Computed values

Sc-Cu-Al compound Sc₃Cu₂Al₄ [C2/m, No. 12]
functional: r2SCAN
plasma frequency ωp: 3.83 eV
root-mean-square Fermi velocity: 3.96 ×10⁵ m/s
ρ·λ: 14.4 ×10⁻¹⁶ Ω m²
ωp,min: 3.28 eV
largest principal plasma frequency: 4.33 eV
product of bulk resistivity and mean free path (ρ0λ) along the optimal axis: 11.7 ×10⁻¹⁶ Ω m²

magnesium tin oxide Mg₃Sn₂O₇ [Cmc2₁, No. 36], (110) surface plane, O termination above Mg, from the bulk band edges
functional: r2SCAN
surface ionization potential (IP): 7.30 eV

Cs3Ag2O4 [Cmcm]
functional: r2SCAN
separation of the two highest valence bands in the VBM spin channel: 0.69 eV

Heusler HoAg₂In
functional: r2SCAN
volume per atom: 20.6 Å^3/atom
measured: volume 20.47 Å³/atom (diffraction)

cobalt digermanide [Cmce, No. 64]
functional: PBEsol
density ρ: 8.07 g/cc
formation energy ΔEcp relative to the most competing phases: -8 meV per atom
D(EF): 0.37 per eV per atom
measured: CoGe2 (face-centered orthorhombic): density 7.5 g/cm³

RbPbMn2I8 [P-3]
functional: r2SCAN+U+rVV10
modulus of the Mn atomic spin moment with SO coupling: 4.44 μB
total spin moment M_spin with spin–orbit coupling (SOC): 9.10 μB per formula unit

C18H14N4OS [P21]
functional: r2SCAN+rVV10
EFG tensor eigenvalue Vzz for O: -14.5 ×10²¹ V/m²
asymmetry parameter η of the O EFG tensor: 0.26
magnitude of CQ(O): 8.98 MHz
highest O NQR frequency: 2.66 MHz
EFG tensor eigenvalue Vzz for S: 16.6 ×10²¹ V/m²
asymmetry parameter η of the S EFG tensor: 0.96

bismuth gallium chromium sulfide BiGaCr₂S₆ [P2₁/m, No. 11]
functional: r2SCAN
max. phonon frequency: 421 cm-1
highest zone-centre LO frequency: 418 cm-1
average phonon frequency: 226 cm-1
TD derived from the average phonon frequency: 434 K
maximum phonon gap: 13 cm-1
vibrational zero-point energy: 42.0 meV per atom

Ti-Pt-In compound Ti₃Pt₂In₃ [P6̄2m, No. 189]
functional: r2SCAN
remark: metallic, and in good metals electrons carry most of the heat
ratio of bulk to shear moduli (K/G): 2.21
longitudinal sound velocity vL: 4.62 km s⁻¹
transverse sound velocity: 2.45 km s⁻¹
Debye-averaged speed of sound: 2.74 km s⁻¹
θD: 311 K
minimum lattice contribution to the thermal conductivity: 0.77 W m-1 K-1

Y-Co-Pt compound Y₄CoPt₃ [Pmm2, No. 25]
functional: r2SCAN
T_ord (mean field): 463 K
θCW: 463 K
magnon energy bandwidth: 338 meV

C₁₄H₁₀N₂O₄S [P1̄, No. 2]
functional: r2SCAN+rVV10 shifted to the HSE06 gap
principal refractive index at 589 nm (33° from a): 1.72
principal refractive index at 589 nm (28° from b): 1.88
refractive index (589 nm, 27° from c): 2.26

Sr-Ir-Au compound Sr₈IrAu₂ [C2/m, No. 12]
functional: r2SCAN+rVV10
Sr–Ir nearest-neighbor distance: 2.90 Å
Sr–Au nearest-neighbor distance: 3.05 Å

Co-Pd-Zn compound Co₂PdZn₂ [P4/mmm, No. 123]
functional: r2SCAN
density ρ: 9.35 g/cc
cohesive energy (E_coh): 3.52 eV atom⁻¹
D(EF): 0.51 per eV per atom

columbite-type magnesium metavanadate, Mg self-interstitial (Mgᵢ)
functional: r2SCAN with HSE06 band edges
remark: further charges may be stable
(+/2+) level relative to the valence band maximum: 2.45 eV
(+/2+) level's depth below the conduction band minimum: 1.11 eV

strontium erbium rhenium oxide Sr₂ErReO₆ [Fm3̄m, No. 225]
functional: r2SCAN
ε″ (interband, 0.5 eV): 1.1
ε″ (interband, 0.75 eV): 0.25
ε″ (interband, 1 eV): 0.08
ε″ (interband, 1.25 eV): 0.01
ε″ (interband, 1.5 eV): 0.00
ε″ (interband, 2 eV): 0.00

vanadium manganese tin carbide VMn₃Sn₂C₂ [P3m1, No. 156]
functional: LDA
remark: doubtful: it includes the strain energy of another functional's geometry
formation energy from the elements: -0.01 eV atom⁻¹

Sr₆P₃N [R3̄, No. 148]
functional: r2SCAN+rVV10 and r2SCAN
frequency ω of the strongest infrared-active mode: 220 cm-1
maximum IR mode intensity: 1389 km/mol
total IR intensity: 5479 km/mol
maximum polar LO phonon wavenumber: 368 cm-1

(331) double perovskite barium zinc tungstate surface
functional: r2SCAN
E_surf: 1.09 J m-2

ZnIn₃AsSe₄ [P1, No. 1]
functional: r2SCAN+rVV10
shear modulus: 20 GPa
Young's modulus of elasticity: 51 GPa

nickel aluminum germanide Ni₆AlGe [P4/mmm, No. 123]
functional: r2SCAN
unscreened intraband plasma energy: 2.95 eV
lowest bulk plasmon energy: 19.16 eV
−ε1/ε2 at 633 nm: 0.49
fraction of incident sunlight absorbed by an opaque specimen: 33 %
T_vis of a 10 nm film: 19 %
width of the photon-energy range with hyperbolic dispersion: 0.00 eV

cadmium aluminum oxide CdAl₅O₈ [F4̄3m, No. 216], (311) surface plane
functional: r2SCAN
remark: perhaps lowered by a distortion
E_surf: 0.10 J m-2

Ge2STe3 [Cm], -0.8% biaxial strain in the (001) plane
functional: HISS
computed E_gap: 0.79 eV

palladium indium antimonide Pd₃InSb₈ [R3̄, No. 148]
functional: r2SCAN+rVV10
palladium 4d occupation number per atom: 9.2
centroid of the occupied Pd 4d PDOS (EF = 0): -3.88 eV
indium 5s occupation number per atom: 1.2
centroid of the occupied In 5s PDOS (EF = 0): -6.03 eV
indium 5p occupation number per atom: 2.1
antimony 5s occupation number per atom: 1.7

magnesium scandium niobium oxide Mg₂ScNbO₆ [R3, No. 146]
functional: r2SCAN
ratio of bulk to shear moduli (K/G): 1.89
longitudinal sound velocity vL: 8.20 km s⁻¹
transverse sound velocity: 4.57 km s⁻¹
Debye-averaged speed of sound: 5.09 km s⁻¹
θD: 682 K
minimum lattice contribution to the thermal conductivity: 2.0 W m-1 K-1

Mg-Pd-Au compound MgPd₂Au [P4/mmm, No. 123]
functional: r2SCAN
plasma frequency ωp: 5.97 eV
root-mean-square Fermi velocity: 7.04 ×10⁵ m/s
ρ·λ: 11.2 ×10⁻¹⁶ Ω m²
ωp,min: 5.68 eV
largest principal plasma frequency: 6.52 eV
product of bulk resistivity and mean free path (ρ0λ) along the optimal axis: 10.0 ×10⁻¹⁶ Ω m²

Cs2FeCr(CN)6 [Fm-3m]
functional: r2SCAN
total magnetic moment per atom: 0.12 Bohr magnetons per atom

hafnium iron silicide HfFeSi [Pnma, No. 62]
functional: r2SCAN
single-crystal elastic constant C11: 289 GPa
single-crystal elastic constant C12: 141 GPa
single-crystal elastic constant C13: 77.0 GPa
single-crystal elastic constant C22: 238 GPa
single-crystal elastic constant C23: 112 GPa
single-crystal elastic constant C33: 302 GPa

magnesium mercury selenide MgHg₂Se₃ [Cm, No. 8]
functional: SOGGA
remark: doubtful: the gap is so narrow that the bands may be crossed or inverted
computed E_gap: 0.10 eV

strontium calcium gallium silicide SrCaGaSi [Amm2, No. 38]
functional: r2SCAN
Ga–Si nearest-neighbor distance: 2.55 Å
Ca–Ga nearest-neighbor distance: 3.19 Å
Sr–Si nearest-neighbor distance: 3.23 Å

Na₂CdGeSe₄ [I4̄, No. 82]
functional: r2SCAN
unit-cell parameter a: 6.722 Å
c-axis lattice parameter: 10.13 Å
density ρ: 3.967 g/cc
average nearest-neighbor distance: 2.536 Å
average distance from Na to its 4 nearest neighbors: 2.916 Å

InAl2B2As5 [P1], P1 order with 63% unlike pairs
functional: r2SCAN
volume per atom: 19.8 Å^3/atom

K-Mg-Cd-Bi compound KMg₂Cd₂Bi₃ [R3̄m, No. 166]
functional: r2SCAN
lowest Γ-point phonon frequency excluding acoustic modes (imaginary reported as negative): 28.20 cm-1